First-principles data

Crystal	Space group	Case	Method	Volume [Å³ per atom]	lab value
CoIrW$_2$	Pmma	-2.25% biaxial strain in the (010) plane	PET-MAD-S 1.6 (machine-learned potential)	13.5	-
CrSe$_2$Sn	R-3m	-	r2SCAN	23.8	-
zirconium monogermanide	P6$_3$/mmc	started as NiAs type	r2SCAN	21.5	-
HfNb$_2$O$_8$W	Cmmm	-	PBEsol	11.7	-
BeCu$_2$SiTe$_4$	I-42m	-	r2SCAN+rVV10	24.8	-
B$_3$BiP$_2$	P3m1	-	r2SCAN	14.4	-
AlRu$_3$Ta$_2$	P4/mmm	-	r2SCAN	14.9	-
Au$_3$PS$_2$Te$_2$	Pc	-	PBEsol	25.7	-
Os$_4$Rh$_5$	I4/mmm	-	HSE06	13.6	-
sinhalite (AlBMgO$_4$)	-	-	r2SCAN	8.7	volume 8.66 Å³/atom (diffraction)
HfSe$_{12}$Zr$_3$	Cm	-	r2SCAN+rVV10	24.0	-
B$_6$Fe$_2$Nd$_5$	R-3m	-	r2SCAN	16.5	volume 16.09 Å³/atom (diffraction)